First-principles data

barium nonahydridorhenate (BaReH9) (P6_3/mmc)
functional: r2SCAN meta-GGA
vibrational entropy at 50 K: 23 J/(mol K)
vibrational entropy at 100 K: 53 J/(mol K)
vibrational entropy at 200 K: 100 J/(mol K)
vibrational entropy at 298 K: 139 J/(mol K)
vibrational entropy at 600 K: 239 J/(mol K)
vibrational entropy at 1000 K: 341 J/(mol K)

Cr2NiPd8 (C2/m)
functional: r2SCAN meta-GGA
energy above the hull (EAH): 37 meV per atom
cohesion energy: 4.12 eV atom⁻¹
N(EF): 0.87 per eV per atom
unrenormalised electronic heat capacity coefficient: 22.7 mJ/(mol K²)
mass per unit volume: 10.57 g/cm3

V3Cr3Sb2 (R32), at 10 GPa
functional: PBEsol+DMFT
Sommerfeld coefficient γ: 20.040 mJ/(mol K²)

Ba3HfZr2O9 (P-3m1)
functional: r2SCAN meta-GGA
Cv(50 K): 75 J/(mol K)
Cv(100 K): 168 J/(mol K)
Cv(200 K): 267 J/(mol K)
Cv(298 K): 312 J/(mol K)
Cv(600 K): 356 J/(mol K)
Cv(1000 K): 368 J/(mol K)

CaMgPt (P-62m)
functional: r2SCAN meta-GGA
energy above the hull (EAH): 10 meV per atom
cohesion energy: 4.02 eV atom⁻¹
N(EF): 0.33 per eV per atom
unrenormalised electronic heat capacity coefficient: 2.37 mJ/(mol K²)
mass per unit volume: 6.66 g/cm3
E_form (SOC): -0.827 eV atom⁻¹

Pt5Ru (Cmmm)
functional: PBEsol+DMFT
Sommerfeld coefficient γ: 27.444 mJ/(mol K²)

La2Fe (Pnma)
functional: r2SCAN meta-GGA
energy above the hull (EAH): 205 meV per atom
cohesion energy: 3.97 eV atom⁻¹
N(EF): 0.83 per eV per atom
unrenormalised electronic heat capacity coefficient: 5.85 mJ/(mol K²)
mass per unit volume: 6.55 g/cm3

NiRhCu (P3m1)
functional: r2SCAN meta-GGA
energy above the hull (EAH): 56 meV per atom
cohesion energy: 4.61 eV atom⁻¹
N(EF): 0.65 per eV per atom
unrenormalised electronic heat capacity coefficient: 4.62 mJ/(mol K²)
mass per unit volume: 10.23 g/cm3

InB4P4Sb (I-4)
functional: r2SCAN meta-GGA
wavenumber of the lowest-lying optical phonon at the Brillouin zone centre (negative if imaginary): 139.0 cm⁻¹
isotropically averaged linear thermal expansion coefficient (TEC) at room temperature: 4.060 10⁻⁶/K
Grüneisen constant γ at room temperature: 0.788
Cp at room temperature: 177.4 J/(mol K)
S at 298.15 K: 161.8 J/(mol K)

Ba2YPd3Sb4 (P-4m2)
functional: r2SCAN+rVV10
energy above the hull (EAH): 77 meV per atom
cohesion energy: 4.31 eV atom⁻¹
N(EF): 0.35 per eV per atom
unrenormalised electronic heat capacity coefficient: 8.3 mJ/(mol K²)
mass per unit volume: 7.40 g/cm3
E_form (SOC): -0.976 eV atom⁻¹

ordered CdGe0.5Si0.5As2 (I-4)
functional: r2SCAN+rVV10
vibrational entropy at 50 K: 21.2 J/(mol K)
vibrational entropy at 100 K: 52.8 J/(mol K)
vibrational entropy at 200 K: 104.0 J/(mol K)
vibrational entropy at 298 K: 139.6 J/(mol K)
vibrational entropy at 600 K: 206.4 J/(mol K)
vibrational entropy at 1000 K: 256.8 J/(mol K)

LaAuAl3 (I4mm)
functional: Eliashberg theory (on r2SCAN's linear response, with PBEsol's spin-orbit correction)
linear specific heat coefficient γel (r2SCAN, incl. any SOC correction): 3.35 mJ/(mol K²)
r2SCAN superconducting critical temperature from the anisotropic Eliashberg equations with any spin–orbit coupling (SOC) correction applied: 0.0 K
EPC constant λ: 0.22
superconducting critical temperature Tc (isotropic Migdal–Eliashberg, r2SCAN, with any spin–orbit coupling correction): 0.0 K
electron–phonon coupling constant times mean square phonon energy (r2SCAN, including any spin–orbit correction): 111 meV²
α²F-weighted log-average phonon energy from r2SCAN, including any correction for SOC: 16.2 meV
expt.: Sommerfeld coefficient = 3.24 mJ/(mol K²) (from the heat capacity, on a polycrystal)

beta-beryllium nitride (Be3N2)
functional: PET-OMAD-S (machine-learned potential)
wavenumber of the lowest-lying optical phonon at the Brillouin zone centre (negative if imaginary): 236.6 cm⁻¹
isotropically averaged linear thermal expansion coefficient (TEC) at room temperature: 4.043 10⁻⁶/K
in-plane (⊥ c) coefficient of linear thermal expansion at room temperature: 7.666 10⁻⁶/K
c-axis coefficient of thermal expansion (CTE) at room temperature: -3.205 10⁻⁶/K
Grüneisen constant γ at room temperature: 0.809
Cp at room temperature: 67.25 J/(mol K)
expt.: Be3N2 (Ia-3): linear thermal expansion coefficient = 2.5 10⁻⁶/K; Be3N2 (α, Mn2O3 type, Ia-3): heat capacity = 67.2 J/(mol K)

In3PAsSb (Cm)
functional: PET-OMAD-S (machine-learned potential)
wavenumber of the lowest-lying optical phonon at the Brillouin zone centre (negative if imaginary): 45.96 cm⁻¹
isotropically averaged linear thermal expansion coefficient (TEC) at room temperature: 4.755 10⁻⁶/K
Grüneisen constant γ at room temperature: 0.554
Cp at room temperature: 141.84 J/(mol K)
S at 298.15 K: 235.26 J/(mol K)

Y3Ni4P4 (Immm)
functional: r2SCAN meta-GGA
energy above the hull (EAH): 11 meV per atom
cohesion energy: 5.28 eV atom⁻¹
N(EF): 0.39 per eV per atom
unrenormalised electronic heat capacity coefficient: 10.2 mJ/(mol K²)
mass per unit volume: 6.11 g/cm3

Pd3Cu2Ga (Cmmm)
functional: r2SCAN meta-GGA
energy above the hull (EAH): 14 meV per atom
cohesion energy: 4.20 eV atom⁻¹
N(EF): 0.27 per eV per atom
unrenormalised electronic heat capacity coefficient: 3.78 mJ/(mol K²)
mass per unit volume: 10.55 g/cm3